First-principles data

## AgCuZnBr4 (I-4)
DFT-HSE06 results
computed VBM–CBM gap: 2.9 eV

## shandite-type Ni3Sn2S2
DFT-r2SCAN results
computed VBM–CBM gap: 0.0 eV
expt.: band gap 0 eV (metallic, no gap)

## Li3Pt (P63/mmc)
DFT-r2SCAN results
computed VBM–CBM gap: 0.0 eV

## Mo2FeSi2 (P4/mbm)
DFT-r2SCAN results
computed VBM–CBM gap: 0.0 eV

## rock-salt NaCl, (001) biaxial strain, ε = +0.75%
GW (G0W0@PBE) results
computed VBM–CBM gap: 8.0 eV
expt.: unstrained NaCl (Fm-3m): band gap 8.6 eV (298 K)

## BaXeF8 (P422)
DFT-HSE06 results
computed VBM–CBM gap: 4.7 eV

## InAl2Sb2As (I-4m2)
rSCAN results
computed VBM–CBM gap: 0.8 eV

## Ti2Co3Si (P63/mmc)
DFT-r2SCAN results
computed VBM–CBM gap: 0.0 eV